r2SCAN + SOC gives hole transport in ZnAl10O16 in R3m (remark: The holes are so heavy that they may hop rather than move in bands, which the calculation assumes) a S (300 K, doping 1e+18 cm⁻³) of 766 μV/K, a S (300 K, doping 1e+19 cm⁻³) of 567 μV/K, a S (300 K, doping 1e+20 cm⁻³) of 369 μV/K and a S (300 K, doping 1e+21 cm⁻³) of 168 μV/K.
When RuC4O4 (P21/c) is measured, the formation enthalpy is -0.737 eV/atom (298 K, high-temperature microcalorimetry). r2SCAN+rVV10 predicts that ruthenium tetracarbonyl in Ibam has a formation energy per atom of -0.69 eV per atom.
r2SCAN + SOC predicts that electrons in the conduction band of InGaN2 in I-42d (remark: The undoped crystal's own electrons and holes change the coefficient by 10 μV/K or more up to 10¹⁸ per cm³ at 900 K, and the second set's often at heavier doping and lower temperature too. Those values hang on the gap, and on giving electrons and holes the same relaxation time. r2SCAN usually makes a gap too narrow. HSE06 gives these bands a gap of 1.50 eV) has a (S²σ/τ)_max at room temperature of 1.1 ×10¹⁰ W/(m K² s), a (S²σ/τ)_max at T = 600 K of 3.1 ×10¹⁰ W/(m K² s) and a (S²σ/τ)_max at T = 900 K of 5.8 ×10¹⁰ W/(m K² s).
r2SCAN+rVV10 predicts that a vertical HfNCl/In2Se3-tet heterostructure of monolayers has an interlayer binding energy of 11.9 meV/Å², an interlayer separation of 3.44 Å and a dipole-induced potential step at the interface of -0.0710 eV.
DFT (r2SCAN) gives CuAg2Zn4 in C2/m an electric field gradient Vzz at Cu of -1.84 ×10²¹ V/m², a Cu-site field-gradient asymmetry parameter of 0.49, a Cu quadrupolar coupling magnitude of 9.77 MHz, a highest zero-field quadrupole resonance frequency of the Cu nuclei of 5.08 MHz, an electric field gradient Vzz at Ag of 4.25 ×10²¹ V/m² and an Ag-site field-gradient asymmetry parameter of 0.91.
DFT (r2SCAN) gives double perovskite tricalcium tungstate an energy spacing of the two uppermost valence bands of 0.00 eV.
HISS predicts that As_{P} (site 3 of 3) in La2Pd3AgP4 in P-4m2 (with 25% arsenic) has a near-Fermi-level density of states (DOS, window half-width ≈ 0.4 eV) of 0.247 states/eV per atom.
r2SCAN+rVV10 with HSE06 band edges gives a rhombohedral Sb(0001) contact to tetragonal GeO2(100) (remark: this method failed a lab check: a barrier's change between two metals on one substrate) a barrier height ΦBn of -0.120 eV and a barrier height ΦBp of 3.87 eV.
DFT (r2SCAN) predicts that Fe3Pt2Pd2Ni3 in P4mm (remark: doubtful: it includes the strain energy of another functional's geometry) has a formation energy per atom of -0.10 eV per atom.
r2SCAN and HSE06 gives CaFeOSe in Cmc2_1 a stiffness matrix element C44 of 23.6 GPa, a stiffness matrix element C55 of 27.0 GPa and a stiffness matrix element C66 of 43.1 GPa.
r2SCAN+rVV10 gives La3SbSe6 in Cmc2_1 a computed bandgap of 1.35 eV.
hybrid DFT (HSE06) gives Sr3Pd4Bi2Sb2 in P-3m1 a near-Fermi-level density of states (DOS, window half-width ≈ 0.4 eV) of 0.267 states/eV per atom.
r2SCAN+rVV10 gives C17H11NO in P-1 an electron density-of-states effective mass of 2.4 mₑ, an effective density of states at the conduction band edge at room temperature of 9.6e+19 cm^-3, an energy offset of the second conduction band from the first of 0.05 eV, a mh of 7.8 mₑ, a hole density-of-states effective mass of 6.1 mₑ and a valence band effective density of states Nv at room temperature of 3.8e+20 cm^-3.
DFT (r2SCAN) gives largely disordered PtZr in contact with ZrO2, with 7 O/nm² at the interface (remark: a learned potential made the glass; this method failed its lab check) a metal gate effective work function of 3.922 eV.
DFT (r2SCAN) predicts that alpha-sodium amide (remark: In frozen waves, with the same functional and other k-points, the mode nearest to the one at 20 cm⁻¹ lies at 4, so that frequency is doubtful) has a slope of ω(P) for the highest-energy phonon of 8.0 cm-1/GPa, a −∂ln ν/∂ln V for the topmost phonon mode of 0.02 and a B of 9.3 GPa.
r2SCAN with HSE06 band edges predicts that La on Ca's site in Ca2Ta2O7 in C2/m has a ZPL energy for hole capture by the 0 charge state of 5.05 eV, a Franck–Condon shift for hole capture at charge 0 of 1.07 eV, a mean phonon energy Eph for capture of a hole by the 0 charge state of 78 meV, a Huang–Rhys factor S (lower bound, hole capture, q = 0) of 13.8, a classical barrier for nonradiative hole capture in charge state 0 of 3.67 eV and a peak emission energy Eem for hole capture at charge 0 (if radiative) of 3.97 eV.
r2SCAN with HSE06 band edges gives interstitial H in K2Ag4S3 in C2/m (remark: further charges may be stable) a (1+/1−) defect level above the top of the valence band of 0.77 eV and a (1+/1−) defect level below the bottom of the conduction band of 0.10 eV.
DFT (r2SCAN) gives GeSi in Pmma an average vibrational frequency of the germanium atoms of 193 1/cm and an average vibrational frequency of the silicon atoms of 333 1/cm.
DFT (r2SCAN) gives niobium oxynitride in C2/m a stiffness matrix element C11 of 239 GPa, a stiffness matrix element C12 of 91.2 GPa, a stiffness matrix element C13 of 124 GPa, a stiffness matrix element C22 of 249 GPa, a stiffness matrix element C23 of 91.9 GPa and a stiffness matrix element C33 of 306 GPa.
DFT (r2SCAN) gives Sc2Pt3Sn in P-3m1 a shortest Pt–Sn distance of 2.78 Å and a shortest Sc–Pt distance of 2.78 Å.
r2SCAN shifted to the HSE06 gap predicts that Ba4CaZr5O15 in I-42m has a threshold energy for direct absorption of 1 per micrometer of 5.12 eV, a computed absorption onset energy minus bandgap of 0.26 eV, a threshold energy for direct absorption of 10 per micrometer of 5.57 eV, an α_dir(589 nm) of 0.00 per μm and an ideal solar cell efficiency for a 0.5 μm thick absorber with direct absorption only of 0.0 %.
DFT (r2SCAN) gives YSi5 in Immm a formation energy per atom of -0.10 eV per atom.
DD-r2SCANH predicts that TaGaSeCl4 in C2 has a computed smallest direct gap of 3.658 eV.
DFT-PBEsol predicts that Mn4Fe5Si3 in Imm2 has an average volume per atom of 10.5 Å3/atom.
r2SCAN with HSE06 band edges gives Al_{Zn} in chalcopyrite zinc tin phosphide in I-42d (under the most favorable growth conditions for the defect) a defect formation energy of the +1 charge state for EF at the valence band edge of -0.63 eV and a defect formation energy of the 0 charge state for EF at the valence band edge of 1.03 eV.
r2SCAN+rVV10 predicts that Y3Sc2Sb3 in P63/mcm has a g(EF) of 0.58 per eV per atom.
r2SCAN+rVV10 gives C12H10O16Tb2 in P-1 an electron density-of-states effective mass of 6.8 mₑ, an effective density of states at the conduction band edge at room temperature of 4.4e+20 cm^-3, an energy offset of the second conduction band from the first of 0.15 eV, a mh of 4.5 mₑ, a hole density-of-states effective mass of 7.3 mₑ and a valence band effective density of states Nv at room temperature of 5e+20 cm^-3.
DFT (r2SCAN) predicts that K2ZrGe2O7 in C2/c has an electron polaron level below the CBM of 2.96 eV and an energy gain on self-trapping of an excess electron of 0.70 eV.
PBEsol + SOC predicts that SrZnBi2 in I4/mmm has a TCR at room temperature of 0.34 % per K, a resistivity ρ at T = 77 K of 31 uOhm cm, a 8 nm wire resistivity at room temperature along the best of three axes of 160 uOhm cm, a current-weighted average electron MFP ⟨ℓ⟩ at room temperature of 4.9 nm, a Drude scattering time τ at room temperature of 12 fs and an electron thermal conductivity ke at room temperature (WF law) of 5.5 W/(m K).
OFR2 gives V_{Pt}^{0} in Sc2Pt2In in P4/mbm (supercell size: 30 atoms, reference: pure elements) (remark: doubtful: it includes the strain energy of another functional's geometry) a defect formation enthalpy ΔHf of 2.09 eV.
r2SCAN+rVV10 with HSE06 band edges predicts that the rhombohedral CaSnO3(0001)/tetragonal MgF2(101) heterojunction has a valence band lineup (film measured from the substrate) of 4.45 eV and a conduction band lineup (film measured from the substrate) of -0.374 eV.
DFT (r2SCAN) predicts that Zr4IrGa in I422 has a resistivity–mean free path product along the worst axis of 44.6 ×10⁻¹⁶ Ω m².